Calculated properties

With PET-OMAD-S (machine-learned potential), we obtain for perovskite KTaO3 (P = 2 GPa) (remark: without LO-TO splitting) a top zone-centre optical mode of 540 cm⁻¹. Measurements on KTaO3 (Pm-3m) at ambient pressure find a highest zone-centre phonon of 546 cm⁻¹ (single crystal, 300 K, hyper-Raman scattering).